{"formula": "tetragonal LaHfSn", "sg": "P4/nmm", "xc": "r2SCAN", "energy above hull (E_hull) [meV/atom]": 69, "cohesive energy [eV per atom]": 5.10, "D(E_F) [per eV per atom]": 0.53, "bare Sommerfeld coefficient [mJ/(mol K²)]": 3.78, "volumetric mass density [g/cc]": 8.38, "formation energy with SOC [eV per atom]": -0.583}
{"formula": "monoclinic La2PtZn", "sg": "P21/m", "xc": "r2SCAN", "energy above hull (E_hull) [meV/atom]": 24, "cohesive energy [eV per atom]": 4.54, "D(E_F) [per eV per atom]": 0.69, "bare Sommerfeld coefficient [mJ/(mol K²)]": 6.56, "volumetric mass density [g/cc]": 8.47, "formation energy with SOC [eV per atom]": -0.782}
{"formula": "tetragonal HfTiIr2", "sg": "P4/mmm", "xc": "r2SCAN", "energy above hull (E_hull) [meV/atom]": 94, "cohesive energy [eV per atom]": 7.25, "D(E_F) [per eV per atom]": 0.88, "bare Sommerfeld coefficient [mJ/(mol K²)]": 8.24, "volumetric mass density [g/cc]": 15.74, "formation energy with SOC [eV per atom]": -0.925}
{"formula": "Y3ScIn2", "sg": "Cmmm", "xc": "r2SCAN", "energy above hull (E_hull) [meV/atom]": 72, "cohesive energy [eV per atom]": 3.96, "D(E_F) [per eV per atom]": 0.74, "bare Sommerfeld coefficient [mJ/(mol K²)]": 10.38, "volumetric mass density [g/cc]": 5.50}
{"formula": "tetragonal YCoRhSi2", "sg": "I-4m2", "xc": "r2SCAN", "energy above hull (E_hull) [meV/atom]": 21, "cohesive energy [eV per atom]": 5.68, "D(E_F) [per eV per atom]": 0.45, "bare Sommerfeld coefficient [mJ/(mol K²)]": 5.30, "volumetric mass density [g/cc]": 6.62}
{"formula": "monoclinic Cu3Ag", "sg": "P21/m", "xc": "r2SCAN", "energy above hull (E_hull) [meV/atom]": 85, "cohesive energy [eV per atom]": 3.55, "D(E_F) [per eV per atom]": 0.29, "bare Sommerfeld coefficient [mJ/(mol K²)]": 2.76, "volumetric mass density [g/cc]": 9.56}
{"formula": "orthorhombic CaAuSi", "sg": "Pnma", "xc": "r2SCAN", "energy above hull (E_hull) [meV/atom]": 42, "cohesive energy [eV per atom]": 4.09, "D(E_F) [per eV per atom]": 0.39, "bare Sommerfeld coefficient [mJ/(mol K²)]": 2.79, "volumetric mass density [g/cc]": 7.31, "formation energy with SOC [eV per atom]": -0.728}
{"formula": "LaPd2Ge2", "sg": "I4/mmm", "xc": "r2SCAN", "energy above hull (E_hull) [meV/atom]": 0.0, "cohesive energy [eV per atom]": 4.86, "D(E_F) [per eV per atom]": 0.52, "bare Sommerfeld coefficient [mJ/(mol K²)]": 6.10, "volumetric mass density [g/cc]": 8.48, "experimental value": "Sommerfeld coefficient 8.25 mJ/(mol K²) (below 5 K, by relaxation calorimetry, on a polycrystal)"}
{"formula": "Fe3Rh", "sg": "P4/mmm", "xc": "r2SCAN", "energy above hull (E_hull) [meV/atom]": 0.0, "cohesive energy [eV per atom]": 5.02, "D(E_F) [per eV per atom]": 0.32, "bare Sommerfeld coefficient [mJ/(mol K²)]": 3.04, "volumetric mass density [g/cc]": 8.93}
{"formula": "tetragonal Sr2CuRuO6", "sg": "I4/m", "xc": "r2SCAN", "energy above hull (E_hull) [meV/atom]": 38, "cohesive energy [eV per atom]": 4.97, "D(E_F) [per eV per atom]": 0.11, "bare Sommerfeld coefficient [mJ/(mol K²)]": 2.5, "volumetric mass density [g/cc]": 6.00}
{"formula": "orthorhombic Ta3Nb2Al", "sg": "Cmmm", "xc": "r2SCAN", "energy above hull (E_hull) [meV/atom]": 70, "cohesive energy [eV per atom]": 6.83, "D(E_F) [per eV per atom]": 0.83, "bare Sommerfeld coefficient [mJ/(mol K²)]": 11.76, "volumetric mass density [g/cc]": 11.87, "formation energy with SOC [eV per atom]": -0.114}
{"formula": "orthorhombic Ba2CuSnS5", "sg": "Cmc21", "xc": "r2SCAN+rVV10", "energy above hull (E_hull) [meV/atom]": 86, "cohesive energy [eV per atom]": 4.35, "D(E_F) [per eV per atom]": 0.31, "bare Sommerfeld coefficient [mJ/(mol K²)]": 6.48, "volumetric mass density [g/cc]": 4.55, "formation energy with SOC [eV per atom]": -1.305}
{"formula": "La4As3Se", "sg": "Pmmm", "xc": "r2SCAN+rVV10", "energy above hull (E_hull) [meV/atom]": 3, "cohesive energy [eV per atom]": 5.59, "D(E_F) [per eV per atom]": 0.27, "bare Sommerfeld coefficient [mJ/(mol K²)]": 5.04, "volumetric mass density [g/cc]": 6.13}
{"formula": "monoclinic Na2NiIO6", "sg": "C2/m", "xc": "r2SCAN", "energy above hull (E_hull) [meV/atom]": 141, "cohesive energy [eV per atom]": 3.47, "D(E_F) [per eV per atom]": 0.48, "bare Sommerfeld coefficient [mJ/(mol K²)]": 11.3, "volumetric mass density [g/cc]": 4.98, "formation energy with SOC [eV per atom]": -0.946}
{"formula": "rhombohedral Ba3Tc2O9", "sg": "R-3m", "xc": "r2SCAN", "energy above hull (E_hull) [meV/atom]": 0.0, "cohesive energy [eV per atom]": 5.53, "D(E_F) [per eV per atom]": 0.29, "bare Sommerfeld coefficient [mJ/(mol K²)]": 9.5, "volumetric mass density [g/cc]": 6.43}
{"formula": "hexagonal Tm6FeSb2", "sg": "P-62m", "xc": "r2SCAN+rVV10", "energy above hull (E_hull) [meV/atom]": 0.0, "D(E_F) [per eV per atom]": 0.59, "bare Sommerfeld coefficient [mJ/(mol K²)]": 12.60, "volumetric mass density [g/cc]": 9.55, "total magnetic moment μ_tot excluding 4f electrons [μB per formula unit]": 0.67, "formation energy with SOC [eV per atom]": -0.646}
{"formula": "rhombohedral Ca2RuAl3", "sg": "R-3m", "xc": "r2SCAN", "energy above hull (E_hull) [meV/atom]": 107, "cohesive energy [eV per atom]": 3.92, "D(E_F) [per eV per atom]": 0.62, "bare Sommerfeld coefficient [mJ/(mol K²)]": 8.70, "volumetric mass density [g/cc]": 3.70}
{"formula": "monoclinic Zr2PtGa2", "sg": "C2/m", "xc": "r2SCAN", "energy above hull (E_hull) [meV/atom]": 62, "cohesive energy [eV per atom]": 5.42, "D(E_F) [per eV per atom]": 0.77, "bare Sommerfeld coefficient [mJ/(mol K²)]": 9.05, "volumetric mass density [g/cc]": 9.37, "formation energy with SOC [eV per atom]": -0.875}
{"formula": "monoclinic CaMg3Zn3", "sg": "P21/m", "xc": "r2SCAN", "energy above hull (E_hull) [meV/atom]": 90, "cohesive energy [eV per atom]": 1.75, "D(E_F) [per eV per atom]": 0.40, "bare Sommerfeld coefficient [mJ/(mol K²)]": 6.58, "volumetric mass density [g/cc]": 3.42}
{"formula": "tetragonal LiNd2Si2", "sg": "P4/mbm", "xc": "r2SCAN", "energy above hull (E_hull) [meV/atom]": 40, "D(E_F) [per eV per atom]": 0.48, "bare Sommerfeld coefficient [mJ/(mol K²)]": 5.70, "volumetric mass density [g/cc]": 4.88, "total magnetic moment μ_tot excluding 4f electrons [μB per formula unit]": 0.86}
{"formula": "rhombohedral Sc4RhIr2Ga", "sg": "R-3m", "xc": "r2SCAN", "energy above hull (E_hull) [meV/atom]": 21, "cohesive energy [eV per atom]": 5.82, "D(E_F) [per eV per atom]": 0.37, "bare Sommerfeld coefficient [mJ/(mol K²)]": 7.04, "volumetric mass density [g/cc]": 8.96, "formation energy with SOC [eV per atom]": -0.978}
{"formula": "monoclinic Tl2MgV3F12", "sg": "C2/m", "xc": "r2SCAN+U", "energy above hull (E_hull) [meV/atom]": 10, "D(E_F) [per eV per atom]": 0.17, "bare Sommerfeld coefficient [mJ/(mol K²)]": 7.0, "volumetric mass density [g/cc]": 4.80, "formation energy with SOC [eV per atom]": -2.998}
{"formula": "orthorhombic BaPtSb2", "sg": "Cmcm", "xc": "r2SCAN+rVV10", "energy above hull (E_hull) [meV/atom]": 0.0, "cohesive energy [eV per atom]": 4.43, "D(E_F) [per eV per atom]": 0.32, "bare Sommerfeld coefficient [mJ/(mol K²)]": 3.04, "volumetric mass density [g/cc]": 8.59, "formation energy with SOC [eV per atom]": -0.931}
{"formula": "Ba5Ga2Al3Sn", "sg": "P-6m2", "xc": "r2SCAN", "energy above hull (E_hull) [meV/atom]": 0.0, "cohesive energy [eV per atom]": 3.26, "D(E_F) [per eV per atom]": 0.23, "bare Sommerfeld coefficient [mJ/(mol K²)]": 5.9, "volumetric mass density [g/cc]": 4.90, "formation energy with SOC [eV per atom]": -0.538}